crystal & symmetry & system & lab value & functional & remark & result \\
\hline
AlRh6Cr & P4/mmm & - & - & r2SCAN meta-GGA & - & maximum integrated spin magnetization within an atomic sphere 2.45 Bohr magnetons \\
AuFe4Nb & F-43m & - & - & r2SCAN meta-GGA & - & DOS at E_F with SOC 0.95 per eV per atom \\
I-43d Bi4Si3O12(110) on F-43m GaAs(110) & - & - & - & r2SCAN+rVV10 & - & work per unit area to separate the interface into two free surfaces 0.635 J/m²; shortest nearest-neighbour distance across the interface 1.83 Å; interface dipole 0.0295 eV \\
BiNiZr & Cmcm & - & - & r2SCAN+rVV10 & - & atomic volume 22.0 Å3/atom \\
ordered Hf0.5Zr0.5O2 & P-4m2 & - & Hf0.5Zr0.5O2 (orthorhombic Pca2_1 (ferroelectric), Pca21): static permittivity = 32 (film, 10 nm, 300 K, capacitance-electric field measurement) & r2SCAN meta-GGA & - & average electronic contribution to the dielectric constant 4.90; mean static relative permittivity ε_s 62.8; mean energy ⟨ħω⟩ of the polar phonon modes 64 meV; average phonon energy 45 meV \\
SrSi6N8 & Imm2 & - & - & r2SCAN meta-GGA & - & heat of formation -1.30 eV/atom \\
AgCrTiS4 & I212121 & Te substituting for S (next to 1 Ag, 2 Cr and 1 Ti), 1 in 16 & - & r2SCAN meta-GGA & - & ΔE_sub 1.24 eV \\
CdBiSe2I & C2/m & - & - & r2SCAN+rVV10 & - & bulk elastic modulus 37 GPa \\
trigonal Ge2Sb2Te5(0001) grown on orthorhombic ZnSiN2(010) & - & - & - & r2SCAN+rVV10 with HSE06 band edges & - & VBM of the film relative to the substrate 1.82 eV; CBM of the film relative to the substrate -2.73 eV \\
GaScIn2N4 & Cm & - & - & HSE06 hybrid DFT & - & lowest optical phonon frequency at Γ (imaginary shown as negative) 99.46 1/cm \\
Sc3RuIn3Sn2 & P-62m & - & - & r2SCAN meta-GGA & - & main component V_zz of the EFG tensor at Sn -8.98 ×10²¹ V/m²; Sn quadrupolar asymmetry parameter η_Q 0.00 \\
InAuSc4C2 & P-6m2 & - & - & r2SCAN meta-GGA & - & closest Sc–C contact distance 2.28 Å; closest Sc–Au contact distance 2.92 Å; closest Sc–In contact distance 3.21 Å \\
PdRuSrGe2 & I-4m2 & - & - & r2SCAN meta-GGA & - & ε″ (interband, 0.5 eV) 21; ε″ (interband, 0.75 eV) 23; ε″ (interband, 1 eV) 21; ε″ (interband, 1.25 eV) 19; ε″ (interband, 1.5 eV) 21; ε″ (interband, 2 eV) 15 \\
Ga5Cu2Ti5 & C2/m & - & - & r2SCAN meta-GGA & - & plasma energy ħω_p 1.77 eV; Fermi-surface rms average of v_F 1.86 ×10⁵ m/s; electrical resistivity times electron MFP 31.7 ×10⁻¹⁶ Ω m²; plasma frequency along the direction where it is lowest 1.40 eV; largest intraband plasma frequency 2.28 eV; ρ_0λ along the best axis 20.4 ×10⁻¹⁶ Ω m² \\
SmK3As2S8 & C2/c & - & - & r2SCAN+rVV10 & 4f levels left out & convex hull distance ΔE_hull 0.0 meV/atom; D_calc 2.96 g/cm3 \\
PdLa4PTe2 & P2/m & - & - & r2SCAN+rVV10 & - & DOS at E_F with SOC 0.69 per eV per atom \\
CdPdCs2Br6 & I4/mmm & - & - & DFT (PBEsol) & - & atomic volume 32.1 Å3/atom \\
Sn2Be2As3P (2 0 -1) surface & C2 & - & - & r2SCAN meta-GGA & - & γ_surf 0.84 J/m² \\
GaN/Al0.625Ga0.375N on GaN(0001) & - & - & - & HSE06 with spin–orbit coupling & - & CBM of the second layer relative to the first layer 0.719 eV; theoretical energy gap of the first layer 3.223 eV; theoretical energy gap of the second layer 4.310 eV \\
YOF & R-3m & Hf migration by the vacancy mechanism, rhombohedral, on Y's site, paired with a vacancy of Y, charge -2 & - & r2SCAN meta-GGA & - & ΔE_m for migration in the (0 0 1) plane 3.18 eV; maximum saddle-point energy of jumps in which the solute moves 3.18 eV; upper limit of the migration energy for three-dimensional diffusion 4.68 eV \\
Mn2KRbBr6 & C2/c & - & - & r2SCAN+U+rVV10 & - & b-axis hole effective mass 6.9 m0; hole effective mass at 33 degrees from the crystallographic c direction 26 m0; hole effective mass m_h* at 33° from the (100) normal 28 m0 \\
CaY2S4 & Pnma & - & - & r2SCAN meta-GGA & - & theoretical band-gap energy 2.17 eV \\
La2SiO4CN2 & P-1 & - & - & r2SCAN meta-GGA & - & theoretical band-gap energy 4.12 eV \\
C-type Y2O3 & - & Hf on the Y site adjacent to an Y vacancy & - & HSE06 hybrid DFT & the host may rearrange around Hf_Y–v_Y(+2); the host may rearrange around v_Y(+2); a lower state of v_Y(+2) may be missing & pairing energy (Fermi level at the host's own trapped hole's level, positive means attraction) -0.44 eV \\
GaCuCl4 & P-42c & - & - & r2SCAN meta-GGA & - & closest Ga–Cl contact distance 2.20 Å; closest Cu–Cl contact distance 2.32 Å \\
NbSr3N3 & P6_3/m & - & - & r2SCAN meta-GGA & - & convex hull distance ΔE_hull 80 meV/atom; E_coh 4.77 eV/atom; D_calc 4.46 g/cm3 \\
NiPt4Co2Fe & P2/m & (100) biaxial strain, ε = -0.5% & - & DFT (PBEsol) & - & a-axis lattice constant 4.543 Å; length of lattice vector b 2.658 Å; lattice parameter c 8.758 Å; D_calc 16.23 g/cm3; mean nearest-neighbor separation 2.618 Å; shortest center-to-vertex distance in the Ni coordination polyhedron 2.625 Å \\
C7H10AgClN2O4 & P-1 & - & - & r2SCAN+rVV10 shifted to the HSE06 gap & - & index of refraction at 589 nm for light polarized 30° from the c-axis 1.64; refractive index at 589 nm in a direction 60° from the b axis 1.83; 589 nm refractive index along an indicatrix axis inclined at 22° to a 1.84 \\
Ta4Au2N3 & P6_3/mmc & - & - & r2SCAN meta-GGA & - & atomic volume 13.0 Å3/atom \\
Ni2NaS3 & P-3m1 & - & - & r2SCAN meta-GGA & - & atomic volume 18.2 Å3/atom \\
Mn3SiC & Cmcm & - & - & r2SCAN meta-GGA & - & saturation magnetic polarisation J_s 1.58 T; spin polarization P at the Fermi energy -37 % \\
MnO2 & R-3m & - & - & r2SCAN with spin–orbit coupling & - & magnetocrystalline anisotropy coefficient 0.68 MJ/m³; MCA energy 0.13 meV per magnetic atom; magnetocrystalline anisotropy field μ₀H_A 1.5 T; dimensionless magnetic hardness (κ) 0.83; upper limit of the energy product 247 kJ/m³; total spin magnetisation (μ₀M_spin) 1.12 T \\